Formula & Symmetry & System & expt. & Method & Remark & Result \\
\hline
tetragonal CsNi$_2$Se$_2$(001) & I4/mmm & - & - & PBE & - & surface energy 0.22 J/m² \\
orthorhombic KTaWO$_6$ & Ima2 & - & - & r2SCAN & - & electronic permittivity by r2SCAN 4.11 \\
cubic lithium sulfide & - & - & - & GW (G₀W₀@PBE) & - & calculated smallest direct gap 6.132 eV \\
tetragonal TiMo$_2$ & I4/mmm & - & - & r2SCAN & - & lowest optical phonon at the zone centre (negative if imaginary) 220.8 cm⁻¹ \\
orthorhombic NbCoB & Pnma & - & - & r2SCAN & the magnetic order is undecided & largest atomic moment 0.33 μB; magnetisation 0.13 T; size of the spin polarisation at Fermi level 12 %; lead of parallel spins over the best other order 1 meV per magnetic atom \\
trigonal GaAl$_2$P$_2$As & P3m1 & (0001) plane strained biaxially by +1% & - & PBEsol & - & lowest optical phonon at the zone centre (negative if imaginary) 67.79 cm⁻¹; mean lattice thermal conductivity at 300 K 36.91 W/(m K); lattice thermal conductivity across the c axis at 300 K 41.34 W/(m K); lattice thermal conductivity along the c axis at 300 K 28.05 W/(m K); mean lattice thermal conductivity at 300 K with a single isotope of each element 37.39 W/(m K) \\
tetragonal Y$_2$Be$_4$O$_7$ & P-4 & - & - & r2SCAN & - & calculated band gap 2.21 eV \\
orthorhombic rubidium cadmium chloride & Pnma & - & volume 26.90 Å³/atom (diffraction) & r2SCAN & - & volume 27.5 Å³ per atom \\
wurtzite gallium nitride & P6$_3$mc & (11-20) plane strained biaxially by -0.8% & - & PBE+D3 & - & energy relative to the unstrained cell 1.803 meV/atom; mean in-plane stress, positive in tension -3.013 GPa \\
monoclinic PtAl$_2$Br$_8$ & C2/m & - & - & r²SCAN+rVV10 & - & density 4.28 g/cm³; energy above competing phases 33 meV/atom; cohesive energy 3.27 eV/atom \\
orthorhombic NpPt$_2$Ge$_2$ & Cmce & - & - & r2SCAN & - & net magnetic moment 0.00 μB per atom \\
TiV8 & I4/mmm & - & - & PBE & - & formation energy 0.03 eV per atom \\
CaAgAl2 & Cmcm & - & - & r2SCAN & - & density 4.10 g/cm³; energy above competing phases 20 meV/atom; states at Fermi level 0.29 per eV per atom \\
NdCuO2 & P63/mmc & - & - & a learned potential, on slabs that it relaxed and DFT didn't & - & mean surface energy of the equilibrium shape, from slabs that a learned potential relaxed and DFT didn't 0.94 J/m²; share of the equilibrium shape on its main form of face, from slabs that a learned potential relaxed and DFT didn't 77 %; flatness of the equilibrium shape, from slabs that a learned potential relaxed and DFT didn't 1; elongation of the equilibrium shape, from slabs that a learned potential relaxed and DFT didn't 1.82; sphericity of the equilibrium shape, from slabs that a learned potential relaxed and DFT didn't 0.82 \\
orthorhombic Sr$_6$Au$_2$Pb & Immm & - & - & r2SCAN & - & density 5.62 g/cm³; cohesive energy 2.86 eV/atom; states at Fermi level 0.474 per eV per atom \\
orthorhombic CaRhSi & Pnma & - & - & r2SCAN & - & share of sunlight that a flat surface absorbs 48 %; plasmonic quality −ε1/ε2 at 633 nm 0.22; reflectance at 633 nm 52 %; transmittance of daylight through a film 10 nm thick 39 %; contrast of the reflectance between polarisations at 633 nm 17 points; mean ε2 of the transitions between bands from 800 to 2500 nm 27.3 \\
monoclinic TaBr$_2$F & C2/m & - & - & rev-vdW-DF2 & - & net magnetic moment 0.00 μB per atom \\
cubic Pt$_7$Cu & Fm-3m & - & volume 14.77 Å³/atom (diffraction) & GFN1-xTB (tight binding) & - & volume 16.8 Å³ per atom \\
Li3TaS4 & I-43m & - & - & HSE06 & - & calculated band gap 2.95 eV \\
tetragonal Ru$_3$Ag & P4/mmm & - & - & r²SCAN+SOC & doubtful: it includes the strain energy of another functional's geometry & formation energy 0.38 eV per atom \\
rhombohedral Na$_3$AgO$_2$ & R-3c & - & - & r²SCAN+rVV10 & - & formation energy -1.07 eV per atom \\
orthorhombic Ca$_3$PbSn$_2$ & Cmcm & - & - & r²SCAN, from the optical spectrum & - & plasma energy of the free electrons 2.98 eV \\
tetragonal TiTc$_3$ & P4/mmm & - & - & r2SCAN & - & energy above competing phases 30 meV/atom; states at Fermi level 0.70 per eV per atom \\
monoclinic SrCdSn$_2$O$_6$ & C2/m & - & - & a calculation of effective masses (r²SCAN on HSE06's structure, without spin-orbit coupling) & - & mean hole mass 3.83 mₑ; density-of-states mass of the electrons 0.37 mₑ; electron mass in the lightest direction 0.32 mₑ; electron mass in the heaviest direction 0.49 mₑ; electrons' distance to the next band at their edge 3.98 eV; density-of-states mass of the holes 6.49 mₑ \\
cubic LiLu$_4$AlSe$_8$ & F-43m & - & - & PBEsol & - & hole mass (harmonic mean over directions) 0.390 m_e \\
Nowotny–Juza lithium zinc arsenide & - & (001) plane strained biaxially by -3% & - & PET-OMat-S+D3(BJ) (machine-learned potential) & - & volume 16.0 Å³ per atom \\
hexagonal YLuCo$_6$B$_4$ & P6/mmm & - & - & PET-OMAD-S (machine-learned potential) & - & elastic Debye temperature 543.9 K \\
monoclinic Zn(HCO$_2$)$_2$ & P2$_1$/c & - & - & r2SCAN & - & net magnetic moment 0.00 μB per atom \\
SiGe & P-6m2 & - & Si0.5Ge0.5 (alloy, amorphous): optical gap 1.43 eV (film, hydrogenated a-Si,Ge:H, about 50 at.% Ge, magnetron sputtered, Tauc plot) & PBE0 & - & calculated band gap 1.55 eV \\
hexagonal Tc$_2$RuPd & P6$_3$/mmc & - & - & r2SCAN & - & bulk modulus 286 GPa \\
cubic silver niobate & Pm-3m & - & AgNbO3 (perovskite type): density 6.782 g/cm³ (X-ray cell volume) & r²SCAN+rVV10 & - & density 6.70 g/cm³; energy above competing phases 33 meV/atom; cohesive energy 5.79 eV/atom \\
cubic barium fluoride & - & (111) plane strained biaxially by -2% & unstrained BaF2 (Fm-3m): volume 19.86 Å³/atom (diffraction) & RPBE & - & volume 20.8 Å³ per atom \\